Simulation summary

When Fe2Rb3I8 (P1) is calculated with r2SCAN+U+rVV10, the highest spin moment in any atom-centred sphere is 3.82 μB.
We ran r2SCAN on RhCa4P (P4/mmm) and found that its distance between the nearest calcium and rhodium atoms is 2.96 Å and its distance between the nearest calcium and phosphorus atoms is 3.01 Å.
When YLa2CaTe4 (P2/m) is calculated with r2SCAN+rVV10, the optical reflectivity R at 450 nm is 17 %, the optical reflectivity R at 550 nm is 11 %, the optical reflectivity R at 633 nm is 21 % and the optical reflectivity R at 650 nm is 23 %.
We ran MACE-MPA-0 (machine-learned potential) on Pb2HfO4 (P42/mbc) and found that its lowest optical-branch frequency at the BZ center (negative for an imaginary mode) is 33.55 cm⁻¹.
We ran r2SCAN+rVV10 on AuRhBa2N (P4/mmm) and found that its electric field gradient (EFG) Vzz at nitrogen nuclei is -3.91 ×10²¹ V/m², its N-site field-gradient asymmetry parameter is 0.00, its magnitude of the N quadrupole coupling constant is 1.93 MHz and its highest ν_NQR(N) is 1.45 MHz.
When diplatinum silicide (Pt2Si) (P-62m) is calculated with r2SCAN, the formation energy is -0.65 eV/atom. In the lab, Pt2Si (I4/mmm) shows a formation enthalpy of -190 kJ/mol, or -0.64 eV/atom (298.15 K, calorimetry).
When monoclinic thallium gallium diselenide is calculated with r2SCAN+rVV10, the V/N is 27.7 Å³/atom. In experiments on it, the volume is 28.00 Å³/atom (diffraction).
We ran r2SCAN on In5Pd4Ni (P4/mmm) and found that its 3d-projected electron count per Ni site in the occupied bands is 9.0, its barycentre of the filled part of the Ni 3d band referenced to the Fermi energy is -1.66 eV, its 4d-projected electron count per Pd site in the occupied bands is 9.4, its barycentre of the filled part of the Pd 4d band referenced to the Fermi energy is -3.37 eV, its 5s-projected electron count per In site in the occupied bands is 1.0 and its barycentre of the filled part of the In 5s band referenced to the Fermi energy is -6.80 eV.